TlAgS (Pnma): theory against experiment

### Formation energy
| source | value | notes |
|---|---|---|
| DFT-r2SCAN | -0.29 eV/atom | calculated |
| optB86b-vdW | -0.222 eV/atom | calculated |
| HSE06+D3 | -0.24 eV/atom | calculated |
| r2SCAN+rVV10 | -0.278 eV/atom | calculated |
| DFT-PBE | -0.215 eV/atom | calculated |
| DFT-HSE06 | -0.256 eV/atom | calculated |
| lab | -72.91 kJ/mol, or -0.2519 eV/atom | formation enthalpy, 298 K, EMF |

### Entropy at 300 K
| source | value | notes |
|---|---|---|
| DFT-PBEsol | 151.6 J/(K mol AgTlS) | calculated |
| DFT-r2SCAN | 154.3 J/(K mol AgTlS) | calculated |
| PET-OMAD-S (machine-learned potential) | 152.1 J/(K mol AgTlS) | calculated |
| lab | 136.7 J/(mol K) | standard entropy, 298 K, EMF |